compound	symmetry	system	functional	remark	result	experimental value
tetragonal MgTe$_{3}$Zn$_{2}$	I$\bar{4}$m2	-	PBEsol	-	wavenumber of the lowest-lying optical phonon at the Brillouin zone centre (negative if imaginary) 27.97 cm-1; orientation-averaged phonon thermal conductivity at 300 K 10.85 W/(m K); lattice contribution to the thermal conductivity normal to the c axis at 300 K 12.51 W/(m K); mean κ$_{lat}$ of the monoisotopic crystal at T = 300 K 11.18 W/(m K)	-
monoclinic AlNbO4	C2/m	-	r2SCAN+D4	-	ε$_{s}$ 12.3	static permittivity 12 (ceramic, microwave frequency)
hexagonal BNiTa	P$\bar{6}$2m	-	r2SCAN	-	bulk modulus B 287 GPa	-
orthorhombic BaCrO$_{7}$U	Cmcm	-	r2SCAN+rVV10	-	formation energy per atom -2.68 eV/atom	-
tetragonal AgKSe	P4/nmm	-	r2SCAN+rVV10	-	CBM effective mass 0.20 mₑ	-
ZnTe doped to 10^20.5 cm⁻³ with lithium and grown at 1000 °C with the anion chemical potential a fraction 1 of the way from the anion-poor to the anion-rich limit	-	-	VASP (PBEsol with hybrid band edges)	-	log10 p (cm^-3) 18.92; base-10 logarithm of the equilibrium solubility in cm⁻³ 21.08; dopant chemical potential relative to saturation -0.0914 eV	-
monoclinic AgLiNb$_{2}$O$_{6}$	Cc	-	HSE06, on the structure from r2SCAN+rVV10, of the electrons alone, at long wavelengths	-	n$_{HSE06}$ 2.293; Δn (HSE06) 0.071	-
orthorhombic O$_{12}$Si$_{3}$Sr$_{3}$Tb$_{2}$	Pnma	-	r2SCAN	-	ρ 5.09 g cm⁻³; decomposition energy ΔE$_{d}$ (compound minus competing phases) 35 meV/atom	-
orthorhombic Hf$_{3}$N$_{12}$Sc$_{2}$Ti$_{7}$	Cmmm	-	r2SCAN, for the best-conducting or the mean polarisation	-	lowest plasmon energy for the electric field along the most conductive direction or averaged over directions 2.54 eV	-
rhombohedral Be$_{3}$FeMn$_{2}$	R$\bar{3}$m	-	PBE	-	ρ 5.61 g cm⁻³; decomposition energy ΔE$_{d}$ (compound minus competing phases) 56 meV/atom; cohesive energy (E$_{coh}$) 4.13 eV/atom; D(E$_{F}$) 0.67 per eV per atom	-
hexagonal LiMg	P$\bar{6}$m2	-	r2SCAN	-	calculated bandgap 0.00 eV	-
rhombohedral Fe$_{5}$NiO$_{8}$	R$\bar{3}$m	-	r2SCAN+U	-	highest magnetic moment on any atom 3.95 μ_B; magnetisation μ$_{0M}$ 0.62 T; energy by which FM order is favored over the best competing order -156 meV per magnetic atom	-
Li2O	Fm-3m	-	PBEsol	without LO-TO splitting	highest-frequency Γ mode without LO–TO splitting 535 cm-1	highest zone-centre phonon 520 cm⁻¹ (antifluorite, powder, Raman spectroscopy)
monoclinic Ca$_{2}$CoFeO$_{6}$	P2$_{1}$/c	-	PBE	-	formation energy per atom -1.86 eV/atom	-
orpiment (As$_{2}$S$_{3}$)	-	atomically thin sheet, 2L	r2SCAN+D3(BJ)	-	cleaving energy 0.33 J/m^2	-
Li5Ni2Fe2O10	C2	-	r2SCAN+U	-	average volume per atom 8.7 Å³ per atom	-
rhombohedral InNaO$_{2}$	R$\bar{3}$m	uniaxially strained by +1% along [0001]	PBEsol	without LO-TO splitting	highest-frequency Γ mode without LO–TO splitting 472 cm-1	-
KCu2TaS4	Ama2	-	r2SCAN	-	ρ 4.17 g cm⁻³; decomposition energy ΔE$_{d}$ (compound minus competing phases) -6 meV/atom; cohesive energy (E$_{coh}$) 4.56 eV/atom	-
spinel Fe$_{2}$MnO$_{4}$	Fd$\bar{3}$m	start: HSE06	spin-polarised G₀W₀@HSE06 (with PBEsol+U's spin-orbit coupling added)	-	SOC-corrected G₀W₀ bandgap (HSE06 starting point) 2.33 eV; exchange splitting of the conduction band minimum from G0W0 on top of HSE06 including spin-orbit coupling 2.07 eV; E(lowest empty d) − E$_{CBM}$ (G₀W₀/HSE06 + SOC) 0.00 eV	-
monoclinic CrFeLi$_{2}$O$_{4}$	P2/c	-	r2SCAN+U	-	ρ 4.43 g cm⁻³; decomposition energy ΔE$_{d}$ (compound minus competing phases) 25 meV/atom	-
Ti4CuP3	P-31m	-	PBEsol	-	ρ 5.22 g cm⁻³; D(E$_{F}$) 1.14 per eV per atom	-
zinc-blende InP	F-43m	-1% uniaxial strain along [111]	PBE+D3(BJ)	-	calculated smallest direct gap 0.617 eV	unstrained InP (cubic (-43m), F-43m): band gap 1.35 eV
Mg4Ni3AgSb4	P-43m	-	PET-OMAD-S (machine-learned potential)	-	average volume per atom 19.1 Å³ per atom	-
Hg2ZnTe3	P3m1	-	PBEsol	-	formation energy per atom -0.21 eV/atom	-